Ca$_2$Mg$_2$Sr (space group P4/mbm) by r2SCAN (remark: metallic, and in good metals electrons carry most of the heat) -> bulk over shear modulus 2.06, longitudinal sound speed 4.29 km/s, transverse sound speed 2.33 km/s, mean sound speed 2.60 km/s, Debye temperature 232 K, minimum lattice thermal conductivity 0.45 W/(m K)
NaO$_8$Ta$_3$ (space group Ibam) by r2SCAN -> bulk over shear modulus 2.46, longitudinal sound speed 6.18 km/s, transverse sound speed 3.18 km/s, mean sound speed 3.56 km/s, Debye temperature 476 K, minimum lattice thermal conductivity 1.4 W/(m K)
Au$_6$HfZn$_6$ (space group P6/mmm) by r2SCAN (remark: metallic, and in good metals electrons carry most of the heat) -> bulk over shear modulus 3.10, longitudinal sound speed 3.50 km/s, transverse sound speed 1.66 km/s, mean sound speed 1.87 km/s, Debye temperature 221 K, minimum lattice thermal conductivity 0.60 W/(m K)
AsSe$_4$Y (space group P$\bar{1}$) by r²SCAN+rVV10 -> bulk over shear modulus 1.71, longitudinal sound speed 2.79 km/s, transverse sound speed 1.60 km/s, mean sound speed 1.78 km/s, Debye temperature 175 K, minimum lattice thermal conductivity 0.37 W/(m K)
AgAu$_2$Ca$_2$Zn (space group Ibam) by r2SCAN (remark: metallic, and in good metals electrons carry most of the heat) -> bulk over shear modulus 3.12, longitudinal sound speed 3.29 km/s, transverse sound speed 1.56 km/s, mean sound speed 1.76 km/s, Debye temperature 186 K, minimum lattice thermal conductivity 0.45 W/(m K)
Ca$_3$Si$_4$ (space group P6$_3$/m) by r2SCAN -> bulk over shear modulus 1.38, longitudinal sound speed 6.96 km/s, transverse sound speed 4.23 km/s, mean sound speed 4.67 km/s, Debye temperature 494 K, minimum lattice thermal conductivity 1.1 W/(m K)
Ge$_3$LaPt$_6$Si (space group P$\bar{6}$m2) by r2SCAN (remark: metallic, and in good metals electrons carry most of the heat) -> bulk over shear modulus 4.78, longitudinal sound speed 4.11 km/s, transverse sound speed 1.66 km/s, mean sound speed 1.88 km/s, Debye temperature 219 K, minimum lattice thermal conductivity 0.63 W/(m K)
BaSr$_5$Zn$_6$ (space group Cmmm) by r2SCAN (remark: metallic, and in good metals electrons carry most of the heat) -> bulk over shear modulus 1.50, longitudinal sound speed 3.38 km/s, transverse sound speed 2.01 km/s, mean sound speed 2.22 km/s, Debye temperature 213 K, minimum lattice thermal conductivity 0.43 W/(m K)
Ca2SiN2 (space group Cmce) by r2SCAN (remark: metallic, and in good metals electrons carry most of the heat) -> bulk over shear modulus 1.80, longitudinal sound speed 7.27 km/s, transverse sound speed 4.10 km/s, mean sound speed 4.56 km/s, Debye temperature 549 K, minimum lattice thermal conductivity 1.4 W/(m K)
Ba2AuInO4 (space group P4/mmm) by r2SCAN -> bulk over shear modulus 4.36, longitudinal sound speed 4.11 km/s, transverse sound speed 1.72 km/s, mean sound speed 1.95 km/s, Debye temperature 219 K, minimum lattice thermal conductivity 0.60 W/(m K)
ScAs3S6 (space group P21/m) by r²SCAN+rVV10 -> bulk over shear modulus 1.82, longitudinal sound speed 3.74 km/s, transverse sound speed 2.11 km/s, mean sound speed 2.34 km/s, Debye temperature 251 K, minimum lattice thermal conductivity 0.57 W/(m K)
P$_3$Sr (space group C2/m) by r2SCAN -> bulk over shear modulus 1.73, longitudinal sound speed 5.21 km/s, transverse sound speed 2.98 km/s, mean sound speed 3.31 km/s, Debye temperature 349 K, minimum lattice thermal conductivity 0.78 W/(m K)
S$_2$Sb (space group C2/m) by r²SCAN+rVV10 -> bulk over shear modulus 1.60, longitudinal sound speed 3.75 km/s, transverse sound speed 2.19 km/s, mean sound speed 2.43 km/s, Debye temperature 253 K, minimum lattice thermal conductivity 0.56 W/(m K)
BaCuLaSeTe$_2$ (space group Cmcm) by r²SCAN+rVV10 -> bulk over shear modulus 1.74, longitudinal sound speed 3.59 km/s, transverse sound speed 2.04 km/s, mean sound speed 2.27 km/s, Debye temperature 216 K, minimum lattice thermal conductivity 0.44 W/(m K)
U₂RhIn₈ (space group P4/mmm) by r2SCAN (remark: metallic, and in good metals electrons carry most of the heat) -> bulk over shear modulus 1.68, longitudinal sound speed 3.80 km/s, transverse sound speed 2.19 km/s, mean sound speed 2.43 km/s, Debye temperature 252 K, minimum lattice thermal conductivity 0.55 W/(m K) [experiment: Debye temperature 150 K (tetragonal Ho2CoGa8-type, single crystal, calorimetric, specific heat)]
ScZnZr$_4$ (space group P4/mmm) by r2SCAN (remark: metallic, and in good metals electrons carry most of the heat) -> bulk over shear modulus 2.36, longitudinal sound speed 4.75 km/s, transverse sound speed 2.47 km/s, mean sound speed 2.76 km/s, Debye temperature 293 K, minimum lattice thermal conductivity 0.68 W/(m K)
AsBaIr$_2$P (space group I4mm) by r2SCAN (remark: metallic, and in good metals electrons carry most of the heat) -> bulk over shear modulus 1.95, longitudinal sound speed 4.12 km/s, transverse sound speed 2.28 km/s, mean sound speed 2.54 km/s, Debye temperature 275 K, minimum lattice thermal conductivity 0.64 W/(m K)
InPt$_5$ (space group C2/m) by r2SCAN (remark: metallic, and in good metals electrons carry most of the heat) -> bulk over shear modulus 4.11, longitudinal sound speed 4.04 km/s, transverse sound speed 1.73 km/s, mean sound speed 1.96 km/s, Debye temperature 232 K, minimum lattice thermal conductivity 0.66 W/(m K)
Cr$_3$GaMn$_2$O$_8$ (space group R$\bar{3}$m) by r²SCAN+U -> bulk over shear modulus 2.66, longitudinal sound speed 7.41 km/s, transverse sound speed 3.71 km/s, mean sound speed 4.16 km/s, Debye temperature 561 K, minimum lattice thermal conductivity 1.7 W/(m K)
CuLa$_2$Pt$_4$Si$_3$ (space group P$\bar{4}$m2) by r2SCAN (remark: metallic, and in good metals electrons carry most of the heat) -> bulk over shear modulus 3.83, longitudinal sound speed 4.31 km/s, transverse sound speed 1.89 km/s, mean sound speed 2.14 km/s, Debye temperature 242 K, minimum lattice thermal conductivity 0.65 W/(m K)
YAg8Zn4 (space group I4/mmm) by r2SCAN (remark: metallic, and in good metals electrons carry most of the heat) -> bulk over shear modulus 3.54, longitudinal sound speed 3.91 km/s, transverse sound speed 1.77 km/s, mean sound speed 1.99 km/s, Debye temperature 230 K, minimum lattice thermal conductivity 0.62 W/(m K)
AsBa$_2$GaSb (space group P2$_1$/m) by r²SCAN+rVV10 (remark: metallic, and in good metals electrons carry most of the heat) -> bulk over shear modulus 2.07, longitudinal sound speed 2.99 km/s, transverse sound speed 1.62 km/s, mean sound speed 1.81 km/s, Debye temperature 165 K, minimum lattice thermal conductivity 0.33 W/(m K)
AgInSrY (space group F$\bar{4}$3m) by r2SCAN (remark: metallic, and in good metals electrons carry most of the heat) -> bulk over shear modulus 2.91, longitudinal sound speed 3.43 km/s, transverse sound speed 1.66 km/s, mean sound speed 1.87 km/s, Debye temperature 183 K, minimum lattice thermal conductivity 0.41 W/(m K)
orthorhombic AlFeO$_3$ by r²SCAN+U -> bulk over shear modulus 2.20, longitudinal sound speed 8.56 km/s, transverse sound speed 4.55 km/s, mean sound speed 5.09 km/s, Debye temperature 706 K, minimum lattice thermal conductivity 2.1 W/(m K)
C$_4$H$_6$ON$_2$S$_2$ (space group P$\bar{1}$) by r²SCAN+rVV10 -> bulk over shear modulus 3.06, longitudinal sound speed 3.21 km/s, transverse sound speed 1.53 km/s, mean sound speed 1.72 km/s, Debye temperature 229 K, minimum lattice thermal conductivity 0.70 W/(m K)
NaP$_2$S$_6$Sc (space group Fdd2) by r2SCAN -> bulk over shear modulus 1.84, longitudinal sound speed 3.75 km/s, transverse sound speed 2.10 km/s, mean sound speed 2.34 km/s, Debye temperature 237 K, minimum lattice thermal conductivity 0.51 W/(m K)
Mg$_4$PtRh (space group C2/m) by r2SCAN (remark: metallic, and in good metals electrons carry most of the heat) -> bulk over shear modulus 1.67, longitudinal sound speed 4.47 km/s, transverse sound speed 2.58 km/s, mean sound speed 2.86 km/s, Debye temperature 330 K, minimum lattice thermal conductivity 0.80 W/(m K)
CuK$_5$Sb$_2$ (space group R$\bar{3}$m) by r²SCAN+rVV10 -> bulk over shear modulus 3.09, longitudinal sound speed 2.98 km/s, transverse sound speed 1.42 km/s, mean sound speed 1.59 km/s, Debye temperature 145 K, minimum lattice thermal conductivity 0.30 W/(m K)
B$_2$N$_3$Ni$_2$Sc$_3$ (space group I4/mmm) by r2SCAN (remark: metallic, and in good metals electrons carry most of the heat) -> bulk over shear modulus 1.72, longitudinal sound speed 8.67 km/s, transverse sound speed 4.96 km/s, mean sound speed 5.51 km/s, Debye temperature 753 K, minimum lattice thermal conductivity 2.2 W/(m K)
Ru$_3$TiZr$_2$ (space group P4/mmm) by r2SCAN (remark: metallic, and in good metals electrons carry most of the heat) -> bulk over shear modulus 2.18, longitudinal sound speed 6.00 km/s, transverse sound speed 3.20 km/s, mean sound speed 3.58 km/s, Debye temperature 420 K, minimum lattice thermal conductivity 1.1 W/(m K)
LaMoN$_2$ (space group P4/mmm) by r2SCAN (remark: metallic, and in good metals electrons carry most of the heat) -> bulk over shear modulus 1.61, longitudinal sound speed 6.79 km/s, transverse sound speed 3.96 km/s, mean sound speed 4.40 km/s, Debye temperature 538 K, minimum lattice thermal conductivity 1.4 W/(m K)
Eu2PdH4 (space group Pnma) by r2SCAN -> bulk over shear modulus 1.90, longitudinal sound speed 3.59 km/s, transverse sound speed 2.00 km/s, mean sound speed 2.23 km/s, Debye temperature 278 K, minimum lattice thermal conductivity 0.74 W/(m K)